First-principles data

Formula	Space group	Theory	Remark	Result	experiment
zirconium germanide Zr3Ge	No. 86	r²SCAN	-	highest phonon frequency 244 cm-1; mean phonon frequency 154 cm-1; Debye temperature of the mean phonon frequency 295 K; widest phonon gap 0 cm-1; zero point energy 28.6 meV/atom; isochoric specific heat at 298 K 0.274 J/(g K)	-
quaternary Heusler TiFeCoAl	-	r²SCAN	-	highest phonon frequency 441 cm-1; highest longitudinal phonon frequency at gamma 388 cm-1; mean phonon frequency 278 cm-1; Debye temperature of the mean phonon frequency 533 K; widest phonon gap 20 cm-1; zero point energy 51.7 meV/atom	-
barium zinc tin fluoride BaZnSnF6	No. 143	r²SCAN	-	highest phonon frequency 471 cm-1; highest longitudinal phonon frequency at gamma 471 cm-1; mean phonon frequency 204 cm-1; Debye temperature of the mean phonon frequency 391 K; widest phonon gap 0 cm-1; zero point energy 37.9 meV/atom	-
MgAsS3	No. 12	r2SCAN+rVV10	-	highest phonon frequency 459 cm-1; highest longitudinal phonon frequency at gamma 452 cm-1; mean phonon frequency 233 cm-1; Debye temperature of the mean phonon frequency 448 K; widest phonon gap 38 cm-1; zero point energy 43.4 meV/atom	-
InGaSiF6	No. 156	r²SCAN	-	highest phonon frequency 775 cm-1; highest longitudinal phonon frequency at gamma 775 cm-1; mean phonon frequency 285 cm-1; Debye temperature of the mean phonon frequency 547 K; widest phonon gap 156 cm-1; zero point energy 53.0 meV/atom	-
sodium strontium rhodium oxide NaSr3RhO6	No. 167	r²SCAN	may be too low, without LO-TO splitting	highest phonon frequency 621 cm-1	-
T′-La4Ni3O8	-	r2SCAN+U	-	highest phonon frequency 601 cm-1; highest longitudinal phonon frequency at gamma 571 cm-1; mean phonon frequency 265 cm-1; Debye temperature of the mean phonon frequency 508 K; widest phonon gap 0 cm-1; zero point energy 49.3 meV/atom	-
scheelite-type BaWO4	-	r²SCAN	-	highest phonon frequency 942 cm-1; mean phonon frequency 341 cm-1; Debye temperature of the mean phonon frequency 653 K; widest phonon gap 410 cm-1; zero point energy 63.4 meV/atom; isochoric specific heat at 298 K 0.300 J/(g K)	-
B19 MoIr	-	r²SCAN	-	highest phonon frequency 263 cm-1; mean phonon frequency 167 cm-1; Debye temperature of the mean phonon frequency 320 K; widest phonon gap 0 cm-1; zero point energy 31.0 meV/atom; isochoric specific heat at 298 K 0.164 J/(g K)	-
chromium aluminum carbide Cr2AlC	No. 160	r²SCAN	-	highest phonon frequency 705 cm-1; mean phonon frequency 358 cm-1; Debye temperature of the mean phonon frequency 687 K; widest phonon gap 172 cm-1; zero point energy 66.6 meV/atom; isochoric specific heat at 298 K 0.539 J/(g K)	Cr2AlC (P63/mmc): Debye temperature 673 K (polycrystal, calorimetric, low-temperature heat capacity)
niobium chromium silicide NbCrSi	No. 189	r²SCAN	-	highest phonon frequency 478 cm-1; mean phonon frequency 255 cm-1; Debye temperature of the mean phonon frequency 489 K; widest phonon gap 59 cm-1; zero point energy 47.4 meV/atom; isochoric specific heat at 298 K 0.377 J/(g K)	-
Sc2Se3	P21/m	r2SCAN+rVV10	-	highest phonon frequency 319 cm-1; highest longitudinal phonon frequency at gamma 318 cm-1; mean phonon frequency 168 cm-1; Debye temperature of the mean phonon frequency 322 K; widest phonon gap 0 cm-1; zero point energy 31.2 meV/atom	-